Calculated properties

formula; space group; system; observed; theory; remark; result
Au2Bi/ZnO (000-1) stack; -; -; -; r²SCAN; -; interface energy E_int 0.79 J/m^2
Y3Sc; P-6m2; -; -; r²SCAN; -; "volume magnetization μ_0M 0.25 T; electron spin polarisation at ε_F 0.0 %"
Bi2Ge2Se5; P-3m1; -; -; r2SCAN+rVV10 shifted to the HSE06 gap; -; "computed optical absorption onset relative to E_g 0.38 eV; photon energy at which the direct absorption coefficient reaches 10 μm⁻¹ 1.47 eV; α at 589 nm (direct transitions only) 53 per μm; theoretical maximum power conversion efficiency of a 0.5 μm thick solar cell from direct absorption 20.5 %"
CaIrZnAl; C2/m; -; -; r²SCAN; -; K_0 57 GPa
YZr4N4; I4/m; -; -; r²SCAN; -; "Bader partial charge averaged over Y sites 1.48 e; Bader partial charge averaged over Zr sites 1.63 e; Bader partial charge averaged over N sites -1.99 e"
cubic caesium potassium antimonide; -; -; -; r2SCAN+rVV10; -; "density of states effective mass for electrons 0.49 m_e; CB effective density of states at 300 K 8.7e+18 cm^-3; CB1–CB2 separation 0.67 eV; effective mass of a hole (m*_h) 1.2 m_e; density of states effective mass of holes 7.1 m_e; effective density of states at the valence band edge at 300 K 4.8e+20 cm^-3"
VH4O2BrCl; Cm; -; -; RS-DDH; not the ground state; computed band-gap energy 4.8 eV
ScSbSe3; R3m; -; -; r2SCAN+rVV10; -; "minimum scandium–selenium bond distance d_min 2.63 angstrom; minimum antimony–selenium bond distance d_min 2.75 angstrom"
ordered Cd0.5Zn0.5Te; R3m; -; -; r2SCAN+rVV10; -; "convex hull distance ΔE_hull 21 meV atom⁻¹; E_coh per atom 2.51 eV per atom; mass density 5.74 g cm⁻³; formation energy E_f calculated with spin–orbit coupling (SOC) -0.496 eV per atom"
PtSe2; R-3m; -; PtSe2 (P-3m1): volume = 20.18 Å³/atom (diffraction); HSE06+D3(BJ); -; V/N 21 Å³/atom
RbPaF6; Cmme; -; -; r2SCAN+rVV10; -; "interlayer sliding barrier 5.28 meV Å⁻²; sliding energy barrier (higher value if there are two interlayer gaps) 5.28 meV Å⁻²"
ordered TaNbGe0.5Si0.5; P4mm; -; -; r²SCAN; -; lowest zone-center optical phonon frequency (negative if imaginary) 75.29 1/cm
ordered BeSnP1.5As0.5; C2; -; -; GGA-PBEsol; -; lowest zone-center optical phonon frequency (negative if imaginary) 90.61 1/cm
Ba2TeSe; R-3m; -; -; r2SCAN with spin–orbit coupling; -; "S_a (undoped, 900 K) -434 μV K⁻¹; thermoelectric power of the undoped crystal parallel to the c axis at 900 K -591 μV K⁻¹"
AgSe2Br6; P-1; -; -; HSE; -; "size of the largest magnetic moment inside any silver atomic sphere 0.22 Bohr magnetons; size of the largest magnetic moment inside any selenium atomic sphere 0.11 Bohr magnetons"
Ba8RhPt2Zn; P2/m; -; -; r²SCAN; -; "volume magnetization μ_0M 0.006 T; electron spin polarisation at ε_F 20 %"
NbCuSi; Pnma; -; -; r²SCAN; -; "ε_1 at 633 nm 7.7; imaginary part of the dielectric constant at a wavelength of 633 nm 20"
MgMo3S4; P-1; -; -; r2SCAN+rVV10; -; "modulus of elasticity in shear 52 GPa; Young's modulus E 133 GPa"
PdIn5S8; F-43m; -; -; r²SCAN; -; mass density 4.94 g cm⁻³
LiNi(SO4)2; P1; -; -; r2SCAN+U; -; "⟨V_Bader⟩(Li) 3.1 Å^3; ⟨V_Bader⟩(Ni) 8.3 Å^3; ⟨V_Bader⟩(S) 3.5 Å^3; ⟨V_Bader⟩(O) 15.1 Å^3"
Cmce Ga(001) on P-3m1 Ge2Sb2Te5(0001); -; -; -; r2SCAN+rVV10; -; "shortest interatomic distance across the interface 2.89 angstrom; interface dipole -0.02 eV"
LaYAs2; R-3m; -; -; r2SCAN+rVV10; -; EFG tensor eigenvalue V_zz for As -0.01 ×10²¹ V/m²
Ca2(O2)F2; C2/m; -; -; r²SCAN; -; "nearest-neighbour spacing d(O–O) 1.48 angstrom; minimum calcium–fluorine bond distance d_min 2.36 angstrom"
RbAmO2F2; R-3m; +0.75% biaxial strain parallel to (11-20); -; HSE; -; net magnetic moment μ 0.7 Bohr magnetons per atom
LaBiO4; C2/c; (001) surface, 4.1 Å film; -; GGA-PBEsol; -; computed direct gap E_g,dir 1.355 eV
CaRh2GaGe; I4mm; -; -; GGA-PBEsol; -; K_0 110 GPa
BaPt2S3; P41212; interstitial H; -; r2SCAN with HSE06 band edges; -; "zero-phonon line (ZPL) for hole capture at q = 0 1.25 eV; lattice reorganization energy λ (h⁺ capture, initial q = 0) 0.81 eV"
WZ indium monophosphide; -; point defect H(i); -; HSE; -; "E(1+/1-) - E_VBM 1.26 eV; E_CBM - E(1+/1-) 0.22 eV"
Mg7NiSi4O16; P-1; -; -; r2SCAN+U; -; "depth of the opposite-spin VBM below the overall VBM 0.50 eV; spin splitting between the conduction band edges 0.70 eV"
Cs3La2DyTe6; C2/m; -; -; r2SCAN+rVV10 shifted to the HSE06 gap; -; "refractive index n for 589 nm light polarised normal to (001) 2.57; refractive index n_b at 589 nm 2.77; refractive index n along [100] at λ = 589 nm 2.77"
potassium germanyl phosphate (KGeO(PO₄)); Pna2₁, #33; thulium substituting for potassium, Wyckoff site 4a, (x, y, z) = (0.12, 0.78, 0.25), atomic chemical potentials minimizing the defect formation energy; -; r2SCAN with HSE06 band edges; further charges may be stable; defect formation energy with E_F halfway between the VBM and CBM 2.35 eV
PtCu2Au3; C2/m; -; -; r²SCAN; -; "unscreened intraband plasma energy 5.84 eV; minimum unscreened plasma energy over polarizations 5.58 eV; plasmonic quality factor −ε_1/ε_2 at 633 nm 0.67; solar absorptance of an opaque sample 31 %; visible light transmittance of a 10 nm film 30 %; spectral width of the hyperbolic regime 0.00 eV"